| Compound | Space group | System | Method | Remark | Result | observed |
|---|---|---|---|---|---|---|
| AlInZnTe2Se2 | C2, monoclinic | - | r2SCAN+rVV10 | - | principal EFG component Vzz at the Te site -24.5 ×10²¹ V/m²; Te quadrupolar asymmetry parameter ηQ 0.72; principal EFG component Vzz at the Se site -17.9 ×10²¹ V/m²; Se quadrupolar asymmetry parameter ηQ 0.32 | - |
| In3Rh2Hf3 | P31m, trigonal | - | DFT (PBEsol) | - | D(E) averaged from about 0.4 eV below to about 0.4 eV above EF 0.460 states/eV per atom | - |
| YIrSn3 | I4mm | - | DFT (r2SCAN) | - | interband ε2 averaged over 800–2500 nm 33 | - |
| PdCu2O4 | P-1, triclinic | - | r2SCAN shifted to the HSE06 gap | - | calculated optical absorption onset relative to Eg 0.38 eV; threshold energy for direct absorption of 10 per micrometer 1.75 eV; coefficient of direct absorption for 589 nm light 30 per μm; limiting efficiency of a 0.5-micrometre-thick solar cell based on the direct absorption spectrum 21.5 % | - |
| Ni2SrSi | R-3m, rhombohedral | - | DFT (r2SCAN) | - | single-crystal elastic constant C11 198 GPa; single-crystal elastic constant C12 75.9 GPa; single-crystal elastic constant C13 30.6 GPa; single-crystal elastic constant C33 134 GPa; single-crystal elastic constant C44 18.0 GPa; single-crystal elastic constant C14 1.0 GPa | - |
| Al3Ni4V | P4/mmm, tetragonal | - | DFT (r2SCAN) | - | ρλ along the worst axis 14.2 ×10⁻¹⁶ Ω m² | - |
| TiZr2As2 | P4/mbm, tetragonal | - | DFT (r2SCAN) | - | bulk modulus K 134 GPa | - |
| MgCu2O4 | I41/a, tetragonal | - | r2SCAN shifted to the HSE06 gap | - | refractive index n (λ → ∞) 2.76; ε_inf 7.60; 589 nm refractive index 3.21; optical birefringence (λ → ∞) 0.524; 589 nm birefringence 0.662; threshold energy for direct absorption of 1 per micrometer 2.31 eV | - |
| VTl5O5 | P1, triclinic | - | r2SCAN+rVV10 | - | net magnetization 0.00 μB per atom | - |
| AgBa2Ge3 | Fddd, orthorhombic | - | DFT (r2SCAN) | - | average Bader charge of Ba 1.26 e; average Bader charge of Ag -0.42 e; average Bader charge of Ge -0.70 e | - |
| C6H7NO2S (benzenesulfonamide) | Pc, monoclinic | Vac_H, site 2a at 0.93 0.14 0.53 | r2SCAN+rVV10 with HSE06 band edges | - | zero-phonon energy for hole capture at a centre of charge -1 3.59 eV; relaxation energy for hole capture in charge state -1 0.83 eV; ⟨ħω⟩ (h⁺ capture, initial q = -1) 100 meV; classical energy barrier for hole capture by multiphonon emission at charge -1 2.30 eV; luminescence peak if a centre of charge -1 captures a hole radiatively 2.76 eV; emission FWHM at 300 K for hole capture in charge state -1 0.69 eV | - |
| LaFeO3 (lanthanum iron oxide) | R-3c, rhombohedral | - | DFT (r2SCAN) | doubtful: it includes the strain energy of another functional's geometry | formation energy per atom -2.65 eV/atom | LaFeO3 (Pnma): formation enthalpy = -2.848 eV/atom (298 K) |
| AgGaAl2 | R-3m | - | DFT (r2SCAN) | - | plasma frequency 9.07 eV; root-mean-square Fermi velocity 13.2 ×10⁵ m/s; figure of merit ρ0λ 8.32 ×10⁻¹⁶ Ω m²; lowest plasma frequency ωp 7.40 eV; maximum plasma frequency 9.79 eV; best-axis ρλ 7.34 ×10⁻¹⁶ Ω m² | - |
| TaSr3NaO6 | R-3c, rhombohedral | holes | HSE06 + spin-orbit coupling | - | maximum PF/τ at 300 K 13 ×10¹⁰ W/(m K² s); maximum PF/τ at 600 K 18 ×10¹⁰ W/(m K² s); maximum PF/τ at 900 K 18 ×10¹⁰ W/(m K² s) | - |
| Mn5Ta4Sc | P4/mmm, tetragonal | - | DFT (r2SCAN) | - | net magnetization 0.50 μB per atom | - |
| ordered Sn0.25Si0.75 | I-42d, tetragonal | - | LMBJ | - | conduction-band effective mass 0.28 m_0 | - |